| Crystal | Space group | System | Method | Remark | Result | observed |
|---|---|---|---|---|---|---|
| CaNi2In2 | C2/m | - | r2SCAN | - | mean Bader atomic volume of calcium 14.7 Å^3; mean Bader atomic volume of nickel 17.7 Å^3; mean Bader atomic volume of indium 25.1 Å^3 | - |
| Mo on amorphous HfO2 | - | - | r2SCAN | a learned potential made the glass; this method failed a lab check: effective work function on HfO₂ | metal gate effective work function 3.986 eV | - |
| FeB-type YNi | - | - | r2SCAN | - | lattice constant a 7.184 Å; b 4.072 Å; c-axis length 5.493 Å | a = 7.156, b = 4.124, c = 5.515 Å (diffraction, on the paper's own axes) |
| La3Cu7Si4 | C2/m | - | r2SCAN | - | ωp 2.66 eV; rms electron group velocity at EF 3.62 ×10⁵ m/s; ρ0λ product 27.3 ×10⁻¹⁶ Ω m²; minimum plasma frequency 1.94 eV; largest intraband plasma frequency 3.48 eV; resistivity–mean free path product along the best axis 17.1 ×10⁻¹⁶ Ω m² | - |
| In0.1875Ga0.8125As0.1875Sb0.8125/InAs interface grown on GaSb(001) | - | - | HSE06 + spin-orbit coupling | - | Ec(InAs) - Ec(In0.1875Ga0.8125As0.1875Sb0.8125) -0.589 eV; Ev(In0.1875Ga0.8125As0.1875Sb0.8125) - Ev(InAs) 0.508 eV; computed band gap Eg of In0.1875Ga0.8125As0.1875Sb0.8125 0.344 eV; computed band gap Eg of InAs 0.263 eV | - |
| BaSi7P10 | P1 | - | full matrix elements in PBEsol, on HSE06's bands | - | μn computed using full matrix elements 180 cm²/(V s) | - |
| Sr2CaAlO4F | Fmmm | at 300 K | r2SCAN | - | median free path ℓ of the phonons that carry heat 7.3 nm; median phonon group velocity (heat-carrying modes) 3.0 km s⁻¹; median lifetime of heat-carrying phonons 2.3 ps | - |
| Ga5P3Se3 | Pmm2 | P on Ga's site, site 1a at 0 0 0 | r2SCAN with HSE06 band edges | further charges may be stable | ZPL (h⁺ capture at q = -1) 1.15 eV; structural relaxation energy after a defect of charge -1 captures a hole 0.36 eV; mean phonon energy Eph for capture of a hole by the -1 charge state 26 meV; lower bound on the Huang–Rhys factor S for hole capture in charge state -1 13.6; classical hole capture barrier (q = -1) 0.43 eV; PL band maximum ħω_max for radiative capture of a VBM hole in charge state -1 0.79 eV | - |
| CdZnAsH | R-3m | - | PBEsol | - | volume per atom 16.2 Å³/atom | - |
| BaSi6 | Cmcm | - | r2SCAN | - | ρ (I ∥ a) at 300 K 13 μΩ·cm; electrical resistivity along the b axis at 300 K 99 μΩ·cm; c-axis resistivity at 300 K 120 μΩ·cm | - |
| AgCuSbO4 | Imma | - | r2SCAN | elastically unstable | elastic constant C11 139 GPa; elastic constant C12 59.8 GPa; elastic constant C13 105 GPa; elastic constant C22 301 GPa; elastic constant C23 104 GPa; elastic constant C33 170 GPa | - |
| BaZn2GaSi | I4mm | - | r2SCAN | - | heat of formation -0.37 eV per atom | - |